First-principles data

Cd2ZnTe3 in Cc, interstitial H
functional: r2SCAN+rVV10 with HSE06 band edges
transition level ε(+1/−1) measured from the VBM: 0.99 eV
transition level ε(+1/−1) measured down from the CBM: 0.77 eV

SrCuTexS1−xF (x = 0.233) in P4/nmm, No. 129, chemically disordered alloy
functional: DFT (r2SCAN)
cell volume per atom: 17.9 A^3/atom

Li2Ti6O13 (lithium hexatitanate) in C2/m, No. 12
functional: r2SCAN shifted to the HSE06 gap
energy at which direct absorption first reaches 1 per micrometre: 4.63 eV
calculated absorption onset energy minus bandgap: 0.01 eV
energy at which direct absorption first reaches 10 per micrometre: 4.76 eV
α_dir(589 nm): 0.00 per μm
ideal PCE at 0.5 μm absorber thickness (direct transitions only): 0.0 %

Ge (germanium), As_Ge–F_i complex
functional: DFT (r2SCAN)
binding energy Eb for As_Ge (q = +1) + F_i (q = -1) → (As_Ge-F_i) (q = 0) (isolated defects minus complex): 0.45 eV

ZrCo2P2 in P-3m1, No. 164
functional: hybrid DFT (HSE06)
lowest q = 0 optical phonon frequency ν_opt (minus sign if imaginary): 182.3 1/cm

C10H6O2 in P-1, No. 2, at 0.5 GPa
functional: r2SCAN+D3(BJ)
me*: 2.09 m0

NaAuNpSe3 in Cmcm, No. 63
functional: r2SCAN+rVV10
density of states effective mass for electrons: 6.2 m0
effective density of states for electrons at T = 300 K: 3.8e+20 cm⁻³
energy of the next same-spin conduction band above the lowest conduction band: 0.00 eV
energy separation to the opposite-spin conduction band minimum: 0.83 eV
effective mass of a hole (m*h): 0.95 m0
valence band DOS mass: 1.5 m0

MnCoGe4 in I4/m, No. 87
functional: DFT (r2SCAN)
slope of ln(magnetic moment) vs. ln(volume): 1.22
bulk modulus of elasticity: 98.9 GPa

Pd2AuZn in P4/mmm, No. 123
functional: hybrid DFT (HSE06)
elastic tensor component C33: 163.9 GPa
elastic tensor component C44: 86.57 GPa
Poisson's ratio (Voigt–Reuss–Hill average): 0.384
longitudinal sound velocity vl (polycrystalline): 3.942 km/s
polycrystalline shear wave velocity: 1.710 km/s
Debye temperature from elastic constants: 231.1 K

non-crystalline Hf-Zr-O (cation ratio Hf:Zr = 63:37)
functional: r2SCAN+rVV10
remark: a learned potential made the glass
density: 7.98 g/cm³

LaTaN3 in Cm, No. 8
functional: DFT (r2SCAN)
energy above hull (E_hull): 62 meV/atom
cohesive energy (E_coh): 6.62 eV atom⁻¹
density: 8.82 g/cm³
SOC-corrected formation energy: -1.367 eV atom⁻¹

Bi8SnSi7O28 in Cm, No. 8
functional: r2SCANh
cell volume per atom: 14.1 A^3/atom

α-pentatantalum trisilicide in I4/mcm, No. 140
functional: r2SCAN+rVV10
cell volume per atom: 15.7 A^3/atom
experimental value: volume = 15.44 Å³/atom (diffraction)

cubic iron diselenide, hole carriers
functional: r2SCAN + spin-orbit coupling
remark: The undoped crystal's own electrons and holes change the coefficient by 10 μV/K or more up to 10¹⁸ per cm³ at 300 K, up to 10²⁰ at 600 K and up to 10²¹ at 900 K, and the second set's often at heavier doping and lower temperature too. Those values, of which some even have their sign reversed, hang on the gap, and on giving electrons and holes the same relaxation time. r2SCAN usually makes a gap too narrow. HSE06 gives these bands a gap of 1.55 eV; The holes are so heavy that they may hop rather than move in bands, which the calculation assumes
Seebeck coefficient S at T = 300 K and doping concentration 1e+18 cm⁻³: 842 μV K⁻¹
Seebeck coefficient S at T = 300 K and doping concentration 1e+19 cm⁻³: 658 μV K⁻¹
Seebeck coefficient S at T = 300 K and doping concentration 1e+20 cm⁻³: 461 μV K⁻¹
Seebeck coefficient S at T = 300 K and doping concentration 1e+21 cm⁻³: 269 μV K⁻¹

Hf7TiO16 in P-1, No. 2, T = 600 K
functional: DFT (r2SCAN)
lattice thermal conductivity (kL): 3.3 W/m·K
κ_lat without phonon-isotope scattering: 3.3 W/m·K
κph with boundary scattering for 100 nm grains: 2.9 W/m·K
lattice thermal diffusivity αL: 0.97 mm²/s
isochoric heat capacity Cv: 3.37 MJ/(m³ K)
anharmonic phonon line width in % of frequency (heat-capacity-weighted average): 4.0

LaY9In2 in P4/mmm, No. 123
functional: DFT (r2SCAN)
number of electrons in occupied 5s states per In atom: 1.2
centre of gravity of the occupied In 5s states with respect to the Fermi energy: -5.63 eV
number of electrons in occupied 5p states per In atom: 2.6
centre of gravity of the occupied In 5p states with respect to the Fermi energy: -1.67 eV

Ta3NbRu3Co in Amm2, No. 38, [100]–[001] shear strain: +1.5%
functional: MS-PBEl
remark: doubtful: the average over energy may be far from the value at the Fermi level itself, and can even change the other way
density of states within about 0.2 eV of the Fermi energy: 0.838 states/eV per atom

LiZrCu4 in F-43m, No. 216, [110]–[001] shear strain: +4.5%
functional: hybrid DFT (HSE06)
lowest q = 0 optical phonon frequency ν_opt (minus sign if imaginary): 97.92 1/cm

Ag2MgSiSe4 in Pc
functional: the study of doping limits (r2SCAN, against HSE06's band edges)
lowest Fermi level attainable by p-type doping, referenced to the VBM: 0.45 eV
n-type doping limit (E_CBM − EF): 0.89 eV

Tl2SrTe2 in R-3m, No. 166
functional: hybrid DFT (HSE06)
calculated band gap Eg: 1.49 eV

CaCu5In in R-3m, No. 166
functional: DFT (r2SCAN)
R(450 nm): 56 %
R(550 nm): 65 %
R(633 nm): 74 %
R(650 nm): 75 %

ScFeC2 in P4/nmm, No. 129
functional: DFT (r2SCAN)
Sc-3d N(EF) per eV per Sc atom: 0.22
Fe-3d N(EF) per eV per Fe atom: 0.51
C-2p N(EF) per eV per C atom: 0.15

Sc2SeTe2 in R-3m
functional: v2-sregTM
calculated minimum direct energy gap: 1.154 eV

SrI2 (strontium diiodide) in Pbca, No. 61
functional: r2SCAN+rVV10
shear modulus of elasticity: 10 GPa
Young's modulus of elasticity: 26 GPa

TlBa2BiO6 in C2/m, No. 12
functional: DFT (r2SCAN)
density of states effective mass for electrons: 0.56 m0
effective density of states for electrons at T = 300 K: 1e+19 cm⁻³
energy offset of the second conduction band from the first: 4.94 eV
effective mass of a hole (m*h): 0.84 m0
valence band DOS mass: 2.5 m0
VB effective density of states at 300 K: 1e+20 cm⁻³

Ni4Ge3Si in P2_1/m, No. 11
functional: DFT (r2SCAN)
phonon contribution to the Helmholtz free energy (T = 50 K): 38 meV/atom
phonon contribution to the Helmholtz free energy (T = 100 K): 35 meV/atom
phonon contribution to the Helmholtz free energy (T = 200 K): 21 meV/atom
phonon contribution to the Helmholtz free energy (T = 298 K): -4 meV/atom
phonon contribution to the Helmholtz free energy (T = 600 K): -121 meV/atom
phonon contribution to the Helmholtz free energy (T = 1000 K): -336 meV/atom

Na2LiRhH6 in P-3m1, No. 164, +1.6% isotropic strain within the (0001) plane
functional: hybrid DFT (HSE06)
remark: doubtful
lowest q = 0 optical phonon frequency ν_opt (minus sign if imaginary): -58.95 1/cm

Zr5Sn2C3 in R-3m, No. 166
functional: DFT (r2SCAN)
EFG tensor eigenvalue Vzz for Sn: -31.4 ×10²¹ V/m²
ηQ(Sn): 0.00

Na4TeO5 in I4, No. 79, +0.5% isotropic strain within the (110) plane
functional: DFT (PBEsol)
cell volume per atom: 13.0 A^3/atom
experimental value: unstrained Na4TeO5 (P-1): volume = 11.88 Å³/atom (diffraction)

ScMn2 Laves phase
functional: vdW-DF3-opt2
remark: in its own antiferromagnetic order
net spin moment: 0.00 μB per atom

ZrSnPtS6 in Cm, No. 8
functional: DFT (LDA)
remark: doubtful: it includes the strain energy of another functional's geometry
heat of formation: -0.88 eV atom⁻¹

CaV2O6 in C2/m, +1% uniaxial strain along [001]
functional: HSE06+BSE
lowest direct exciton binding energy: 1.811 eV
photon energy of the first optically allowed exciton resonance: 2.709 eV
index of refraction at 589 nm (excitons included): 2.132